Calculated properties

3R-NbS2 by r2SCAN+rVV10 -> compression modulus 51 GPa [experiment: bulk modulus 57 GPa (3-layer polytype, powder X-ray diffraction in a diamond anvil cell to 14 GPa)]
rhombohedral PdPt2Te3Se3 (R3) by HSE12 -> computed bandgap energy 0.00 eV
monoclinic K3P2 (potassium phosphide) (C2/c) by r2SCAN+rVV10 -> P atomic magnetic moment μ(P) 0.16 μB
cubic ScB12 (111) deposited on cubic CoAl (111) by r2SCAN+rVV10 -> minimum atom–atom distance between film and substrate 1.94 angstrom
orthorhombic Cu7O4(AsO4)F4 (Fdd2) by DFT (r2SCAN) -> modulus of elasticity in shear 39 GPa, Young's modulus 107 GPa
trigonal Cd5Te4Se (P3m1), at 300 K by r2SCAN+rVV10 -> percentage ratio of third-order to harmonic forces under classical thermal sampling 25, four-phonon share of heat-carrying phonon scattering in per cent 31, wave-like tunneling share of κ_L in percent 6
orthorhombic MgZnSnO4 (magnesium zinc tin oxide) (Imma) by DFT (r2SCAN) -> ΔH_f -2.13 eV/atom
tetragonal RbMgAgTe2 (rubidium magnesium silver telluride) (I-4m2) by DFT (PBEsol) -> compression modulus 23 GPa
tetragonal TiZn2Ge (titanium zinc germanide) (P4/mmm) by r2SCAN with the coupling to phonons -> r2SCAN electronic specific heat coefficient γ, including any spin-orbit correction 3.17 mJ/(mol K²)
rhombohedral intermetallic Ba2Pd5Au12 (R-3m) by DFT (r2SCAN) -> computed bandgap energy 0.00 eV
Y4SnSb2Se (P2/m) by r2SCAN+rVV10 -> number of electrons in occupied 4d states per Y atom 2.0, Y 4d-band center vs. E_F (occupied states) -2.57 eV, number of electrons in occupied 5s states per Sn atom 1.4, Sn 5s-band center vs. E_F (occupied states) -7.11 eV, number of electrons in occupied 5p states per Sn atom 3.2, Sn 5p-band center vs. E_F (occupied states) -1.45 eV
ε-In2S3 by r2SCAN+rVV10 -> κ_L along a at room temperature (BTE, r2SCAN) 3.81 W/m·K, b-axis κ_l at room temperature obtained by solving the BTE with the r²SCAN functional 3.81 W/m·K, lattice contribution to the c-axis thermal conductivity at room temperature from Boltzmann transport theory at the r2SCAN level 4.79 W/m·K, phonon mean-free-path at a normalised accumulated thermal conductivity of 0.5 at room temperature (Peierls–Boltzmann equation, r²SCAN) 64.1 nm, direction-averaged phonon thermal conductivity of the isotopically pure crystal at room temperature from the Boltzmann transport equation with r2SCAN 4.14 W/m·K, 4ph scattering rate Γ_4ph normalised by the total rate for heat-carrying modes at room temperature (BTE with r2SCAN force constants) 8.2 %
monoclinic Ba2CaAs2 (barium calcium arsenide) (P21/c) by r2SCAN+rVV10 -> electric field gradient V_zz at Ca 1.19 ×10²¹ V/m², asymmetry parameter of the electric field gradient at Ca 0.30, Ca NQCC (absolute value) 1.17 MHz, maximum calcium nuclear quadrupole resonance (NQR) frequency 0.249 MHz
interface of Al0.375Ga0.625P with GaP grown on GaP(001) by HSE06 with spin–orbit coupling -> electron barrier from the first layer into the second layer 0.220 eV, hole barrier from the first layer into the second layer -0.217 eV, computed band gap of the first layer 2.21 eV, computed band gap of the second layer 2.22 eV
HfRh2Si2 (I4/mmm) by DFT (r2SCAN) -> ε″ (interband, 3 eV) 11, ε″ (interband, 5 eV) 8.1
orthorhombic Sr3CaGe2 (strontium calcium germanide) (Ibam) by DFT (r2SCAN) -> second-order elastic constant C11 29.9 GPa, second-order elastic constant C12 22.6 GPa, second-order elastic constant C13 9.9 GPa, second-order elastic constant C22 54.5 GPa, second-order elastic constant C23 23.2 GPa, second-order elastic constant C33 45.7 GPa
orthorhombic PrCr2B6 (praseodymium chromium boride) (Immm), neutral Vac(Pr), Pr-rich by DFT (r2SCAN) -> unrelaxed defect formation energy 4.10 eV, change in total magnetic moment excluding 4f moments 0.1 μB
rhombohedral HgP2 (mercury phosphide) (R3m) by r2SCAN+rVV10 -> 1D u_rms(Hg) at 0 K 0.054 angstrom, 1D u_rms(P) at 0 K 0.054 angstrom
AgSnO(PO4) (C2/c), interstitial Sn, in equilibrium with the phases into which the crystal would decompose by r2SCAN with HSE06 band edges (remark: further charges may be stable) -> defect formation enthalpy with the Fermi energy at midgap 5.33 eV
rhombohedral Ge2MnTe4 (R-3m), Bi(Mn), 1 in 4 by r2SCAN+rVV10 -> density of electronic states g(E) within roughly 0.4 eV on either side of the Fermi level 0.390 states/eV per atom, spin polarization P close to the Fermi level 39.76 %, net spin magnetic moment per cell 10.56 μB, largest local magnetic moment (spin contribution) 4.097 μB
monoclinic intermetallic Y4CuGa (C2/c) by DFT (r2SCAN) -> Ga atomic magnetic moment μ(Ga) -0.06 μB
Y5HfAs6 (C2/m) by DFT (r2SCAN) -> maximum ρλ over the transport axes 37.2 ×10⁻¹⁶ Ω m²
orthorhombic intermetallic Sr2Cu3Ga5 (Ibam) by DFT (r2SCAN) -> real part ε_1 of the complex permittivity for 633 nm light -13, imaginary part of the dielectric constant at a wavelength of 633 nm 17
monoclinic W3MoC2 (tungsten molybdenum carbide) (P2/m), neutral Vac(C) (site 2 of 4), 36-atom cell, from the pure elements by r2SCAN+SOC -> formation energy E_f 0.60 eV